Computed values

Ge2 Ta1 V2 Zr1 in P4mm, #99 / DFT (PBEsol) (remark: without LO-TO splitting) / top zone-centre optical mode: 327 1/cm
Ca2 Pb1 Se3 Sr1 Te1 in Pm, #6 / r2SCAN meta-GGA (remark: without LO-TO splitting) / top zone-centre optical mode: 220 1/cm
Cu1 Sc1 Se2 in P4/mmm, #123 / DFT (PBEsol) (remark: without LO-TO splitting) / top zone-centre optical mode: 251 1/cm
ordered Si$_{0.5}$Ge$_{0.1}$Sn$_{0.4}$ in I$\bar{4}$m2, #119, P = 4 GPa / r2SCAN meta-GGA (remark: without LO-TO splitting) / top zone-centre optical mode: 388 1/cm
CaV2O6 in C2/m / r2SCAN meta-GGA (remark: without LO-TO splitting) / top zone-centre optical mode: 937 1/cm; vs lab value: highest zone-centre phonon 958 cm⁻¹ (powder, Raman spectroscopy)
Rh1 Te2 Ti6 in P$\bar{6}$2m, #189 / PET-OMat-S (machine-learned potential) (remark: without LO-TO splitting) / top zone-centre optical mode: 281 1/cm
Al1 Ni4 Zn3 in I4/mmm, #139, P = 5 GPa / DFT (PBEsol) (remark: without LO-TO splitting) / top zone-centre optical mode: 350 1/cm
theta-Al$_{2}$O$_{3}$ / r2SCAN meta-GGA (remark: without LO-TO splitting) / top zone-centre optical mode: 843 1/cm; vs lab value: Al2O3 (corundum, R-3c): highest zone-centre phonon 751 cm⁻¹ (ceramic, Raman backscattering)
Cd3 S1 Sn1 Te3 in Pm, #6 / r2SCAN meta-GGA (remark: without LO-TO splitting) / top zone-centre optical mode: 209 1/cm
Cd3 Hg1 S2 Se2 in R3m, #160 / HISS (remark: without LO-TO splitting) / top zone-centre optical mode: 295 1/cm
BaInMoF6 in P-3 / r²SCAN+U (remark: has imaginary modes; without LO-TO splitting) / top zone-centre optical mode: 499 1/cm
C4 Hf2 Mo1 V1 in Pmmm, #47 / MACE-MPA-0 (machine-learned potential) (remark: without LO-TO splitting) / top zone-centre optical mode: 724 1/cm